Measured properties

[measured] Si4MoPt3 (Pnma, 32 atoms per cell, 293 K, diffraction): conventional cell volume = 468.3 Å³, or 14.63 Å³ per atom
[measured] ThSi2 (α, ThSi2 type, I41/amd, 12 atoms per cell): conventional cell volume = 245.8 Å³, or 20.48 Å³ per atom